DFT results

Task: estimate the AM05 result for CdSr2O3 (I4/mmm, no. 139).
Answer: lowest zone-center optical phonon frequency (negative if imaginary) 18.26 1/cm

Task: estimate the r²SCAN result for In9Ir4Sc11 (Cmmm, no. 65).
Answer: N(EF) including spin-orbit coupling 0.45 per eV per atom

Task: estimate the r²SCAN result for Ir3DySi2 (Imma, no. 74).
Answer: mass per unit volume 13.83 g/cm³, decomposition energy ΔEd (compound minus competing phases) 32 meV/atom and Fermi-level density of states 0.22 per eV per atom

Task: estimate the r²SCAN+U result for Cr2MnKO8 (P-1, no. 2).
Answer: splitting between the top valence band and the next same-spin band 0.75 eV

Q: What does r²SCAN+rVV10 give for C4H2CoN2O5S (P21, no. 4)?
A: The magnetic moment per atom is 0.00 μB per atom.

Q: What does GGA-PBEsol give for carbon incorporated on the nitrogen sublattice (next to 3 Ta and 3 V) in V2NbTaN4 (P-6m2, no. 187) (1 of 16 replaced)?
A: The ΔE_sub is 1.44 eV.

Q: What does r²SCAN give for Y2O2Se (P-3m1)?
A: The effective longitudinal optical phonon frequency is 54 meV.

Task: estimate the r²SCAN result for cubic SrZrO3 (Pm-3m).
Answer: occupation n_4d per Zr atom 1.8, occupied Zr 4d band centre relative to the VBM -2.97 eV, occupation n_2p per O atom 5.1 and occupied O 2p band centre relative to the VBM -1.83 eV

Q: What does HSE06 + spin-orbit coupling give for SnAg2BaS4 (I222, no. 23)?
A: The undoped a-axis Seebeck coefficient at 900 K is -247 uV/K, the Seebeck tensor component Sbb at 900 K without doping is 36 uV/K and the thermoelectric power of the undoped crystal parallel to the c axis at 900 K is -209 uV/K.

As measured, Se (P21/c) at ambient pressure has a volume of 29.25 Å³/atom (150 K, diffraction).
Q: What does r²SCAN+D3(BJ) give for Se (C2/m, no. 12) (at 1 gigapascals)?
A: The cell volume per atom is 27.2 Å³ per atom.

Q: What does r²SCAN give for Al4NiCa (Cmcm, no. 63)?
A: The partial DOS of Ca 3d states at EF per eV and Ca atom is 0.28, the partial DOS of Ni 3d states at EF per eV and Ni atom is 0.25 and the partial DOS of Al 3p states at EF per eV and Al atom is 0.25.

Q: What does r²SCAN with HSE06 band edges give for selenium incorporated on the sulfur sublattice in NbKS2 (P63/mmc, no. 194) (under the most favorable growth conditions for the defect)?
A: The charge-state 0 formation energy (EF at the VB maximum) is 0.62 eV.

Task: estimate the r²SCAN result for SrCuSbOSe2 (P21/m).
Answer: electric field gradient (EFG) Vzz at oxygen nuclei 8.78 ×10²¹ V/m², asymmetry parameter of the electric field gradient at O 0.01, magnitude of CQ(O) 5.43 MHz and frequency of the uppermost O NQR line 1.63 MHz

Q: What does r²SCAN+rVV10 with HSE06 band edges give for Ba vacancy in BaGeSiS4 (P21/m) (in the growth that favours it most) (remark: further charges may be stable)?
A: The midgap formation energy is 0.92 eV.

Q: What does r²SCAN give for Ti3GeN (Cmcm)?
A: The mean Bader basin volume V_Bader of Ti is 10.8 Å^3, the mean Bader basin volume V_Bader of Ge is 22.8 Å^3 and the mean Bader basin volume V_Bader of N is 11.6 Å^3.

Task: estimate the r²SCAN+rVV10 result for C10H12O4N2 (P-1).
Answer: bulk-to-shear modulus ratio 2.16, vl 4.80 km s⁻¹, transverse sound velocity 2.57 km s⁻¹, average sound speed v_avg 2.87 km s⁻¹, Debye temperature 419 K and minimal lattice thermal conductivity (k_min) 1.3 W/(m·K)

Task: estimate the r²SCAN result for Ti3Ba6Te2O18 (Imm2, no. 44).
Answer: decomposition energy ΔEd (compound minus competing phases) 21 meV/atom

Task: estimate the r²SCAN+rVV10 result for InRu3Nb2 (P4/mmm, no. 123).
Answer: electronic density of states near the Fermi level (within about 0.2 eV) 0.789 states/eV per atom

Q: What does r²SCAN give for RhBiO3 (R3c, no. 161) (for T = 600 K)?
A: The 50% thermal conductivity accumulation frequency at 100 nm grain size is 61 1/cm and the 90% thermal conductivity accumulation frequency at 100 nm grain size is 263 1/cm.

Q: What does r²SCAN give for Zn3IrNi6 (P21/m, no. 11)?
A: The partial DOS of Ni 3d states at EF per eV and Ni atom is 0.86, the partial DOS of Ir 5d states at EF per eV and Ir atom is 1.20 and the partial DOS of Zn 3d states at EF per eV and Zn atom is 0.010.

Q: What does r²SCAN+D3(BJ) give for NbSeS (P3m1) (3 + 3 superlattice)?
A: The mass per unit volume is 5.500 g/cm³, the mean nearest-neighbour distance is 2.528 Å, the lattice parameter a is 3.421 Å, the c-axis lattice parameter is 18.23 Å, the mean separation ⟨d⟩ between selenium and its 3 closest neighbors is 2.591 Å and the mean separation ⟨d⟩ between sulfur and its 3 closest neighbors is 2.479 Å.

Q: What does isotropic Eliashberg theory in r²SCAN give for ZrScN2 (P4/mmm, no. 123)?
A: The superconducting transition temperature from isotropic Eliashberg theory is 3.7 K.

Task: estimate the rMS-RPBEl result for Sb2O2Se (Immm, no. 71).
Answer: electronic density of states near the Fermi level (within about 0.2 eV) 0.069 states/eV per atom

Q: What does r²SCAN give for Sc4RuGa3 (P4/mmm)?
A: The resistivity ρ at 300 K is 21.7 μΩ-cm.

Task: estimate the GGA-PBEsol result for AlB5P5As (Pm, no. 6) (+2% axial strain in the [010] direction).
Answer: calculated bandgap 0.00 eV

Q: What does r²SCAN give for Y2MnCuC (P4/mmm)?
A: The Néel transition temperature is 893 K, the mean-field ordering temperature is 1330 K, the magnon band width is 415 meV and the maximum spin wave speed c_max is 73 km s⁻¹.

Task: estimate the HSE result for nitrogen incorporated on the oxygen sublattice paired with a copper-site vacancy in cuprite (Cu2O).
Answer: total magnetic moment in charge state 0 2 μ_B and total magnetic moment in charge state -1 1 μ_B

Q: What does r²SCAN give for Mn2YSi3 (Cmcm, no. 63)?
A: The ρλ product along the least favorable axis is 40.1 ×10⁻¹⁶ Ω m².

Q: What does r²SCAN give for Al2NiMn (P4/mmm, no. 123)?
A: The interband contribution to ε2 at 3 eV is 13 and the interband contribution to ε2 at 5 eV is 9.2.

Q: What does HSE give for Mn5Pt (Cmmm) (+3.38% shear strain between [001] and [100])?
A: The calculated bandgap is 0.00 eV.

Task: estimate the r²SCAN result for Ga2PtTi (P4/mmm, no. 123).
Answer: Pt–Ga nearest-neighbor distance 2.76 Å and Ti–Ga nearest-neighbor distance 2.76 Å

Task: estimate the r²SCAN result for Tb3ReB7 (Cmcm).
Answer: cell volume per atom 12.0 Å³ per atom